Calculated properties

compound	space group	system	theory	remark	result	measured
BaIrAl6	P4/mmm	-	r²SCAN	-	mean atoms-in-molecules (AIM) charge on Ba 1.07 e; mean atoms-in-molecules (AIM) charge on Ir -4.40 e; mean atoms-in-molecules (AIM) charge on Al 0.56 e	-
LiNiPO4	Pnma	-	r2SCAN+U	-	calculated smallest direct band-gap energy Eg,dir 4.38 eV	optical gap 5.1 eV (powder, main absorption edge in diffuse reflectance)
NpOCl4	I4/m	-	r2SCAN+rVV10	-	absolute value of the nuclear quadrupole coupling constant of chlorine 15.7 MHz; Cl NQR frequency ν_NQR (highest line) 7.88 MHz	-
K6Cd3O	C2/m	-	MACE-MPA-0 (machine-learned potential)	-	volume per atom 41.7 Å3/atom	-
C10H12Br4CoN2	P-1	-	r2SCAN+rVV10 shifted to the HSE06 gap	-	energy at which direct absorption first reaches 1 per micrometre 3.65 eV; calculated absorption onset relative to the band gap 0.09 eV; energy at which direct absorption first reaches 10 per micrometre 5.05 eV; optical absorption coefficient for vertical transitions at a wavelength of 589 nm 0.00 per μm; ideal PCE at 0.5 μm absorber thickness (direct transitions only) 0.7 %	-
MgGaAlTe2Se2	P1	-	r2SCAN+rVV10	-	rms atomic displacement of magnesium per Cartesian direction at 0 K 0.062 Å; rms atomic displacement of gallium per Cartesian direction at 0 K 0.045 Å; rms atomic displacement of aluminum per Cartesian direction at 0 K 0.054 Å; rms atomic displacement of tellurium per Cartesian direction at 0 K 0.042 Å; rms atomic displacement of selenium per Cartesian direction at 0 K 0.046 Å	-
K2UPu2S6	C2/m	-	r2SCAN+rVV10	-	distance between the nearest uranium and sulfur atoms 2.70 Å; distance between the nearest plutonium and sulfur atoms 2.78 Å; distance between the nearest potassium and sulfur atoms 3.20 Å	-
HfPd8Sb2	Immm	-	r²SCAN	-	imaginary part of the interband dielectric function at 3 eV 14; imaginary part of the interband dielectric function at 5 eV 8.4	-
Cs2HfF6	P-3m1	Sr_Cs defect	HSE	further charges may be stable	donor level (1+/0) above Ev 8.85 eV; donor level (1+/0) below Ec 0.72 eV	-
rhombohedral RbIO3(11-20)/tetragonal AlGaAs2(112) [zincblende (110)], fit 2	-	-	r2SCAN+rVV10 with HSE06 band edges	-	valence band discontinuity ΔEv (positive if higher in RbIO3) -2.99 eV; conduction band discontinuity ΔEc (positive if higher in RbIO3) -1.16 eV	-
NaNb3O8	Pmmn	-	HSE	-	calculated band gap Eg 4.14 eV	-
Pd2AgBi2	Immm	-	r²SCAN	-	principal component of the electric field gradient at the bismuth site -11.3 ×10²¹ V/m²; bismuth electric field gradient (EFG) asymmetry parameter 0.78; absolute value of the nuclear quadrupole coupling constant of bismuth 115 MHz; Bi NQR frequency ν_NQR (highest line) 18.2 MHz	-
Ba2CaGa2As4	C2/m	-	r2SCAN+rVV10	-	Ga a-axis RMS displacement at 298 K 0.101 Å; r.m.s. amplitude of vibration of gallium parallel to the b axis at 298 K 0.097 Å; r.m.s. amplitude of thermal vibration of Ga along the c-axis at T = 298 K 0.109 Å; As a-axis RMS displacement at 298 K 0.101 Å; r.m.s. amplitude of vibration of arsenic parallel to the b axis at 298 K 0.096 Å; r.m.s. amplitude of thermal vibration of As along the c-axis at T = 298 K 0.101 Å	-
Ga3AlSbAs3	Amm2	-	r²SCAN	-	lowest optical phonon frequency at Γ (imaginary shown as negative) 53.57 cm^-1; directionally averaged lattice thermal conductivity κL at room temperature 26.46 W/(m K); average lattice thermal conductivity of the isotopically pure crystal at room temperature 26.95 W/(m K)	-
SrGeTe3	P21/c	-	r2SCAN+rVV10	-	principal component of the electric field gradient at the strontium site 2.96 ×10²¹ V/m²; strontium electric field gradient (EFG) asymmetry parameter 0.66; absolute value of the nuclear quadrupole coupling constant of strontium 21.8 MHz; Sr NQR frequency ν_NQR (highest line) 3.51 MHz; principal component of the electric field gradient at the germanium site -6.44 ×10²¹ V/m²; germanium electric field gradient (EFG) asymmetry parameter 0.55	-
CoNi4Si10(100) surface	I4/m	8.5 Å film	GGA-PBEsol	-	work function φ 4.83 eV	-
GaBNP	P3m1	at 8 GPa	DFT-LDA	-	calculated band gap Eg 0.63 eV	-
Ta5N6	P6_3/mcm	-	r²SCAN	-	unscreened free-carrier plasma energy ħω_p 3.06 eV; smallest eigenvalue of the unscreened plasma frequency tensor 2.79 eV; lowest bulk plasmon energy 16.97 eV; fraction of incident sunlight absorbed by an opaque specimen 53 %; daylight transmission at 10 nm thickness 27 %; energy width ΔE of the hyperbolic window 0.00 eV	-
In3GaAl2N6	P3m1	-	optPBE-vdW	-	lowest optical phonon frequency at Γ (imaginary shown as negative) 53.09 cm^-1	-
YAuCuSi2(100) surface	I-4m2	12.1 Å film	r²SCAN	doubtful	near-Fermi-level density of states (DOS, window half-width ≈ 0.2 eV) 0.311 states/eV per atom	-
SrCu2Sn2	I4/mmm	-	r²SCAN	-	Fermi-level DOS projected onto Sr 4d orbitals (per eV per Sr atom) 0.31; Fermi-level DOS projected onto Cu 3d orbitals (per eV per Cu atom) 0.10; Fermi-level DOS projected onto Sn 5s orbitals (per eV per Sn atom) 0.042; Fermi-level DOS projected onto Sn 5p orbitals (per eV per Sn atom) 0.41	-
K2ZnHfO4	I-4	-	r²SCAN	-	energy above the ground-state hull 55 meV atom⁻¹; E_coh 5.01 eV atom⁻¹; theoretical density 4.72 g/cm^3; formation energy E_f calculated with spin–orbit coupling (SOC) -2.395 eV atom⁻¹	-
TlSrTiBr6	Cc	-	r2SCAN+U+rVV10	-	effective hole mass in the layer plane 13 m_0; m*_DOS,h 8.6 m_0; Nv at room temperature 6.3e+20 cm^-3; separation of the two highest valence bands in the VBM spin channel 0.00 eV; ΔE to VB top of opposite spin 0.75 eV	-
Zn7(SO4)2(OH)10	P-1	-	r²SCAN	-	mean atoms-in-molecules (AIM) charge on Zn 1.39 e; mean atoms-in-molecules (AIM) charge on H 0.62 e; mean atoms-in-molecules (AIM) charge on S 4.04 e; mean atoms-in-molecules (AIM) charge on O -1.33 e	-